| compound | symmetry | system | expt. | functional | result |
|---|---|---|---|---|---|
| L21 VRu₂Ge | - | - | - | r2SCAN+rVV10 | atomic volume 13.3 Å³ per atom |
| NiAsSe | P2₁3, #198 | - | - | DFT (r2SCAN) | reflectance dip wavelength 530 nm; reflectance at the dip 46 % |
| Zn₂Cd₂NaAs₃ | R-3m, #166 | - | - | DFT (r2SCAN) | B/G ratio 1.79; longitudinal sound velocity 3.80 km/s; v_t 2.15 km/s; average sound velocity 2.39 km/s; θ_D 251 K; amorphous limit of the lattice thermal conductivity 0.56 W/(m K) |
| Bi2O2S | C2/c | - | - | DFT (r2SCAN) | band gap pressure coefficient -204 meV/GPa; theoretical dE_g/d ln V 4.29 eV; theoretical dE_g^dir/d ln V 2.97 eV; bulk modulus of elasticity 21.1 GPa |
| CrAsSe | Pca21 | - | - | DFT (r2SCAN) | μ_0M 0.61 T |
| TaTlRb₂O₄ | I-4, #82 | - | - | DFT (r2SCAN) | Ta 5d orbital occupancy per atom 2.6; Ta 5d-band center vs. VBM (occupied states) -2.89 eV; O 2p orbital occupancy per atom 5.0; O 2p-band center vs. VBM (occupied states) -1.92 eV |
| TiBi4 | P4/mcc | - | - | r2SCAN+rVV10 | theoretical energy band gap 0.00 eV |
| AgZr₄Mg | P4/mmm, #123 | - | - | DFT (r2SCAN) | atomic volume 22.3 Å³ per atom |
| Sc₃Sb₂(001) | P4/nmm, #129 | - | - | the study of adsorption in HSE06 (starting from r2SCAN's structures) | HSE06 adsorption energy of O -0.37 eV |
| δ-NbN | - | in the HfN lattice | unstrained NbN (Fm-3m): shear modulus = 165 GPa (Voigt average of elastic constants measured by neutron scattering), C11 = 608 GPa (295 K, neutron scattering), C12 = 134 GPa (295 K, neutron scattering), C44 = 117 GPa (295 K, neutron scattering); unstrained NbN (cubic, Fm-3m): Young's modulus = 360 GPa (298 K) | hybrid DFT (HSE06) | average electron speed at the Fermi level 9.287 10⁵ m/s; modulus of rigidity (Hill average) 106.6 GPa; polycrystalline Young's modulus (Hill) 275.7 GPa; elastic stiffness constant C11 446.3 GPa; elastic stiffness constant C12 110.6 GPa; elastic stiffness constant C44 77.97 GPa |
| CuCaBaSi₃ | Fmmm, #69 | - | - | DFT (r2SCAN) | density of states at the Fermi level 0.16 per eV per atom |
| Ni₄TiP₂ | P4₂/mnm, #136 | - | - | DFT (r2SCAN) | average QTAIM charge of Ti 1.54 e; average QTAIM charge of Ni -0.02 e; average QTAIM charge of P -0.73 e |
| Al₃CuSc₂ | P6₃/mmc, #194 | - | - | DFT (r2SCAN) | shear elastic modulus 75.2 GPa; Young's modulus E 181 GPa; Poisson's ratio ν 0.20; volumetric mass density 3.81 g/cm3; bulk modulus of elasticity 100 GPa; universal elastic anisotropy (A_U) 0.04 |
| BiAlCa₂O₆ | R3, #146 | - | - | DFT (LDA) | electron band mass 0.53 m₀ |
| Al₄Nb₂La | I4/mmm, #139 | - | - | DFT (r2SCAN) | plasma frequency 3.69 eV; root mean square (RMS) electron velocity on the Fermi surface 3.21 ×10⁵ m/s; electrical resistivity times electron MFP 13.5 ×10⁻¹⁶ Ω m²; smallest principal plasma frequency 3.25 eV; max. plasma freq. 4.43 eV; product of bulk resistivity and mean free path (ρ_0λ) along the optimal axis 10.1 ×10⁻¹⁶ Ω m² |
| NiMgY | P-62m, #189 | - | - | DFT (r2SCAN) | interband imaginary permittivity ε″ at 3 eV 9.8; interband imaginary permittivity ε″ at 5 eV 3.2 |